crystal & space group & case & functional & remark & result & observed \\
\hline
ordered Sc$_{0.25}$Ga$_{0.25}$Al$_{0.5}$N & No. 99 & - & PET-MAD-S 1.6 (machine-learned potential) & - & B$_0$ 231 GPa & - \\
ordered Mg$_{0.5}$Zn$_{0.5}$O & No. 166 & neutral Mg antisite on the Zn site ($\mathrm{Mg_{Zn}}$), 28-atom cell & WC & - & computed largest E$_g$ near the Fermi energy 2.495 eV; computed HOMO-LUMO energy gap ΔE$_{HL}$ 2.495 eV & Mg0.5Zn0.5O (alloy): band gap = 4.5 eV (film, metastable solid solution) \\
Si$_2$As$_2$O & No. 36 & - & PBE & - & min. optical phonon freq. at Γ (imag. as negative) 72.45 cm⁻¹ & - \\
rock-salt KBr & Fm-3m & at 6 GPa & PBEsol & without LO-TO splitting & ω$_{max}$(Γ) 179 cm⁻¹ & KBr (Fm-3m): highest zone-centre phonon = 115 cm⁻¹ (film, far-infrared transmission) \\
ordered In$_{0.25}$Ga$_{0.75}$N & No. 156 & neutral N vacancy ($\mathrm{V_{N}}$) (site 1 of 4), 32-atom cell & PBEsol & - & average nearest-neighbor outward relaxation at the defect site -0.076 angstrom; displacement d$_{max}$ of the most displaced host atom 0.152 angstrom & - \\
Np2AgAu3Ge4 & P-4m2 & - & r2SCAN & - & calculated density 12.03 g/cm³; cohesion energy 4.14 eV per atom; DOS at the Fermi level 0.24 per eV per atom & - \\
ZnTh$_2$HfP$_2$N$_8$ & No. 1 & - & PBEsol & - & ΔE$_f$ -1.1 eV per atom & - \\
Ti$_2$Al$_5$Si & No. 123 & - & r2SCAN & - & calculated density 3.53 g/cm³; formation energy with respect to competing phases 12 meV/atom; cohesion energy 4.42 eV per atom; DOS at the Fermi level 0.28 per eV per atom & - \\
TaZrC$_2$ & No. 141 & - & PET-MAD-S 1.6 (machine-learned potential) & - & ΔE$_f$ -0.9 eV per atom & - \\
BiSb$_3$Te$_6$ & - & neutral Sb vacancy ($\mathrm{V_{Sb}}$) (site 2 of 3) in a sheet, 20-atom cell & AM05 & doubtful: the moment doesn't fit the electron count, so bands are partly filled on this k-mesh & total magnetization of the cell 0.864 μB; max. atomic spin moment m$_s$ 0.258 μB & - \\
lithium iron(III) oxide & No. 62 & - & r2SCAN+U & - & maximum altermagnetic spin splitting 0.24 eV; mean altermagnetic band splitting 0.030 eV; stabilization energy of the best altermagnetic state over the best non-altermagnetic state 15.8 meV per magnetic atom & - \\
ordered CuGa$_{0.5}$Al$_{0.5}$Se$_2$ & No. 121 & - & r2SCAN & - & calculated density 5.17 g/cm³; formation energy with respect to competing phases 13 meV/atom; cohesion energy 3.69 eV per atom & - \\
anatase-type SnO2 & I41/amd & - & HSE06@PBE & - & computed E$_g$^dir 3.788 eV & SnO2 (P42/mnm): band gap = 3.6 eV (bulk) \\
silver hexafluoroarsenate(V) & No. 166 & - & HSE06 & - & computed direct band gap 4.82 eV & - \\
SrCu$_2$Si$_2$ & No. 139 & - & r2SCAN & - & cell volume per atom 17 Å³ per atom & volume = 17.64 Å³/atom (diffraction) \\
RaBaBi & No. 129 & - & r2SCAN+rVV10 & - & cell volume per atom 46 Å³ per atom & - \\
KTlC4 & Cmmm & - & r2SCAN+rVV10 & - & solar absorptance of a flat surface 51 %; localized surface plasmon resonance quality factor −ε$_1$/ε$_2$ at 633 nm 0.48; reflectance (633 nm) 53 %; polarised reflectance contrast ΔR at 633 nm 69 points & - \\
TaZnB4 & P6/mmm & - & PBE & - & ΔE$_f$ -0.2 eV per atom & - \\
Ba$_2$AlOsO$_6$ & No. 225 & - & r2SCAN & - & calculated density 7.88 g/cm³; cohesion energy 5.83 eV per atom & - \\
ordered Sc$_{0.5}$In$_{0.5}$N & No. 156 & - & HSE06 & - & computed E$_g$^dir 2.535 eV & - \\
ordered MnSb$_{0.25}$As$_{0.75}$ & No. 187 & - & PBEsol & - & density of states within about 0.4 eV of the Fermi energy 0.707 states/eV per atom; spin polarization near the Fermi level -15.46 %; max. atomic spin moment m$_s$ 3.016 μB & - \\
Mg4NiO5 & I4/m & - & r2SCAN+U & - & magnetic moment 0.0 μB/atom & - \\
potassium cuprate(III) & No. 63 & - & r2SCAN & - & cell volume per atom 17 Å³ per atom & volume = 17.33 Å³/atom (diffraction) \\
zinc-blende aluminium phosphide & - & -1.5% biaxial strain in the (001) plane & PBE & - & computed band-gap energy 1.5 eV & unstrained AlP (F-43m): band gap = 2.45 eV (300 K) \\
Cs2K3AgAs2 & R3m & - & r2SCAN+rVV10 & - & cell volume per atom 34 Å³ per atom & - \\
Cs2GeBr6 & Fm-3m & - & r2SCAN+rVV10 & - & magnetic moment 0.0 μB/atom & - \\
CaCuSb & P63/mmc & (0001) surface & PBE & - & surface energy σ 0.8 J/m^2 & - \\
NiAlF6 & P4/mmm & - & r2SCAN+U & - & ΔE$_f$ -2.8 eV per atom & - \\
Pd5SbAs & P4/mmm & - & r2SCAN & - & ΔE$_f$ -0.4 eV per atom & - \\
Ti$_2$BN & No. 63 & - & r2SCAN, fully quasi-harmonic & - & mean linear thermal expansion coefficient at 300 K within the full quasi-harmonic approximation (r2SCAN) 6.2 ppm/°C & - \\
BeZn3Se4 & P-43m & - & r2SCAN & - & ΔE$_{mix}$ vs. F$\bar{4}$3m ZnSe and F$\bar{4}$3m BeSe 15.82 meV/atom & - \\
NbWS$_3$Se & No. 8 & two-dimensional (2D) nanosheet, 1 layer & r2SCAN+D3(BJ) & - & energy of cleavage 0.4 J/m^2 & - \\